niobium(IV) selenide (I41/a) by vdW-DF3-opt2 => V/N 23.4 Å³ per atom [experimental value: NbSe2 (P-6m2): volume 21.56 Å³/atom (diffraction)]